NiCo$_3$ (space group No. 139), under uniaxial strain of +2% in the [110] direction by SevenNet-0 (machine-learned potential) => V/N 11.0 Å³/atom
GaInCo$_4$Y$_4$ (space group No. 5), ferromagnetic by HISS (remark: doubtful) => V/N 21.3 Å³/atom
Rh$_2$Cr$_2$N (space group No. 166) by DFT (r2SCAN) => V/N 11.5 Å³/atom
C$_{10}$H$_{10}$Li$_2$O$_8$S$_2$ (space group No. 14) by r2SCAN+rVV10 => V/N 10.1 Å³/atom
Ga$_5$ZnMg$_2$ (space group No. 55) by DFT (r2SCAN) => V/N 17.3 Å³/atom
Sc3C (space group R-3m) by DFT (r2SCAN) => V/N 20.0 Å³/atom
Ta$_2$B (ditantalum boride) (space group No. 140), under uniaxial strain of +1.5% in the [100] direction by DFT-PBEsol => V/N 13.5 Å³/atom [experiment: unstrained Ta2B (I4/mcm): volume 13.56 Å³/atom (diffraction)]
anatase-type zirconium oxide (space group No. 141) by DFT-PBEsol => V/N 14.2 Å³/atom [experiment: ZrO2 (P21/c): volume 11.74 Å³/atom (diffraction)]